compound, space group, case, functional, computed VBM–CBM gap [eV], observed
ZnAl2O4 spinel, Fd-3m, at 6 GPa, PBEsol, 4.2, -
monoclinic aluminum niobate, P2_1/c, -, r²SCAN, 2.0, -
β-zirconium nitride chloride, -, -, optB88-vdW, 1.7, band gap = 2.5 eV
antifluorite rubidium selenide, Fm-3m, -, PBE0@PBE, 3.5, -
CaPt, P63/mmc, -, r²SCAN, 0.0, -
tetragonal BeP2O4F4, I4_122, -, an optimally tuned hybrid, 11.8, -
hexagonal Ti2Ga, P6_3/mmc, (0001)-plane biaxial strain: -3%, PBE+SOC, 0.0, -
monoclinic Mg2ZnO3, C2/m, -, r2SCAN0, 5.9, -